Simulation summary

compound	space group	case	experiment	functional	remark	result
Cr₂PO₄I	P2₁/c	-	-	hybrid DFT (HSE06)	-	calculated bandgap 3.13 eV
Rh₇Hf₄Si₆	Im-3m	-	-	DFT (r2SCAN)	-	ω_p 2.08 eV; r.m.s. Fermi speed 2.85 ×10⁵ m/s; ρ·λ 34.3 ×10⁻¹⁶ Ω m²
Nb₂MnS₆	C2/m	at 600 K	-	r2SCAN+rVV10	-	lattice thermal conductivity (k_L) 7.9 W/(m K); lattice thermal conductivity κ_pure of isotopically pure material 7.9 W/(m K); κ_ph with boundary scattering for 100 nm grains 5.2 W/(m K); phonon thermal diffusivity 3.8 mm²/s; C_V per unit volume 2.06 MJ/(m³ K); specific-heat-weighted anharmonic phonon linewidth in percent of frequency 2.2
TiScSi	P-62m	-	-	DFT (r2SCAN)	-	⟨V_Bader⟩(Sc) 11.9 Å³; ⟨V_Bader⟩(Ti) 13.8 Å³; ⟨V_Bader⟩(Si) 28.2 Å³
Zr₄YLa₃O₁₄	R-3m	hole-type charge carriers	-	r2SCAN+SOC	-	S (900 K, doping 1e+18 cm⁻³) 820 μV K⁻¹; S (900 K, doping 1e+19 cm⁻³) 622 μV K⁻¹; S (900 K, doping 1e+20 cm⁻³) 423 μV K⁻¹; S (900 K, doping 1e+21 cm⁻³) 224 μV K⁻¹
In₂NiMg	Cmcm	-	-	DFT (r2SCAN)	-	3d-projected local density of states at the Fermi level per eV per nickel atom 0.37; 5s-projected local density of states at the Fermi level per eV per indium atom 0.060; 5p-projected local density of states at the Fermi level per eV per indium atom 0.33
Al₂Ca₅Sb₆	Pbam	-	-	r2SCAN+rVV10	-	ΔE_f -0.95 eV per atom
AlGaP₂	P-4m2	Ga vacancy defect	-	hybrid DFT (HSE06)	further charges may be stable	E(3+/+) - E_VBM 0.58 eV; E_CBM - E(3+/+) 1.71 eV; E(+/2−) - E_VBM 1.18 eV; E_CBM - E(+/2−) 1.11 eV; E(2−/3−) - E_VBM 1.63 eV; E_CBM - E(2−/3−) 0.66 eV
CaCu2S2	P-3m1	Cu vacancy	-	a hydrogen-like model (on r2SCAN's band mass)	a hydrogen-like estimate	E_A − E_V 0.07 eV; trap depth of the deepest defect level, relative to the nearest band edge 0.07 eV
calcium titanium oxide	Imma	on the lattice of CaSnO3	unstrained CaTiO3 (orthorhombic perovskite, Pnma): band gap = 3.46 eV	hybrid DFT (HSE06)	-	calculated bandgap 3.40 eV
PdRuAl₂	Fm-3m	on the lattice of Hf2RuPd	-	PET-OMAD-S (machine-learned potential)	-	softest optical mode frequency at q = 0 (negative if unstable) 85.02 cm⁻¹
Ruddlesden-Popper Ba2SnO4	I4/mmm	-	-	DFT (r2SCAN)	-	ion-clamped dielectric constant (r²SCAN) 3.99
SnAg₃Mg	Cmcm	-	-	DFT (r2SCAN)	-	bulk modulus 78 GPa
NiCrP	P-62m	-	NiCrP (Pnma): net moment = 0.272 μB/atom (with 9.7% by weight of a second NiCrP phase, at 4.2 K, from an Arrott plot of magnetisation, on a polycrystal)	DFT (r2SCAN)	-	net spin moment 1.01 μB per atom
Fm-3m Yb(110)/P4₂/mnm MgF₂(110) stack	-	-	-	r2SCAN+rVV10	-	smallest cross-interface atomic separation 2.36 Å; interface dipole barrier -0.431 eV
ZnCdSeTe	R3m	on the lattice of HgZnSeTe	-	DFT (PBEsol)	-	softest optical mode frequency at q = 0 (negative if unstable) 35.41 cm⁻¹
MoYB₄	Pbam	Y vacancy defect, in the growth that favours it most	-	r2SCAN with HSE06 band edges	further charges may be stable	defect formation energy of the -2 charge state for E_F at the valence band edge 4.92 eV; defect formation energy of the -3 charge state for E_F at the valence band edge 5.41 eV
BiIn2GaS6	P21/m	-	-	r2SCAN+rVV10	-	cell volume per atom 23.3 Å³/atom
Al₂LuSi₂	P-3m1	+0.8% biaxial strain in the (0001) plane	-	hybrid DFT (HSE06)	-	softest optical mode frequency at q = 0 (negative if unstable) 151.1 cm⁻¹
SnNb2O6	R3	holes	-	HSE06+SOC	-	S (900 K, doping 1e+18 cm⁻³) 755 μV K⁻¹; S (900 K, doping 1e+19 cm⁻³) 557 μV K⁻¹; S (900 K, doping 1e+20 cm⁻³) 357 μV K⁻¹; S (900 K, doping 1e+21 cm⁻³) 147 μV K⁻¹
KMnGa₂(PO₄)₃·2H₂O	C2/c	-	-	r2SCAN+U	-	mean Mn spin magnetic moment including the spin polarization it induces 5 μ_B
Os₃URb₂O₁₂	C2	-	-	DFT (r2SCAN)	-	bulk modulus 108 GPa
AgTl₃Cs₄Br₈	R-3m	-	-	r2SCAN+rVV10	-	calculated bandgap 3.43 eV
ThBiTe	P4/nmm	-	-	r2SCAN+rVV10	-	real permittivity ε′ at 633 nm 9.2; Im(ε) at 633 nm 7.5
F-43m GaP(100) on a P-43m Cu₃NbS₄(100) substrate, lattice match 2	-	-	-	r2SCAN+rVV10 with HSE06 band edges	-	barrier height for holes going from GaP to Cu₃NbS₄ 1.42 eV; barrier height for electrons going from Cu₃NbS₄ to GaP 1.05 eV
SmNi4Si	Cmmm	-	-	DFT (r2SCAN)	-	principal EFG component V_zz at the Si site 2.44 ×10²¹ V/m²; asymmetry parameter of the electric field gradient at Si 0.08
BaAsF₇	P-1	hole-type charge carriers	-	r2SCAN+SOC	-	S (600 K, doping 1e+18 cm⁻³) 737 μV K⁻¹; S (600 K, doping 1e+19 cm⁻³) 538 μV K⁻¹; S (600 K, doping 1e+20 cm⁻³) 339 μV K⁻¹; S (600 K, doping 1e+21 cm⁻³) 128 μV K⁻¹
Os₃LuB₂	P6/mmm	-	-	DFT (r2SCAN)	-	wavelength of the reflectance dip 460 nm; reflectivity at the bottom of the spectral dip 39 %
F-43m CdTe(111)B on P63/mmc MoS2(0001)	-	-	-	r2SCAN+rVV10	-	work of separation 0.32 J m⁻²; smallest cross-interface atomic separation 2.63 Å; interface dipole barrier 0.23 eV
Ta₂AmO₇	C2/m	-	-	DFT (r2SCAN)	-	minimum Ta–O interatomic distance 1.91 Å; minimum Am–O interatomic distance 2.31 Å
BaSrFeSbO6	F-43m	-	-	DFT (PBEsol)	-	ΔE_f -2.13 eV per atom
CrFe₂AgOF₈	Pnma	-	-	r2SCAN+U	-	density 4.38 g/cm3; E_hull (compound itself excluded from the hull) 46 meV/atom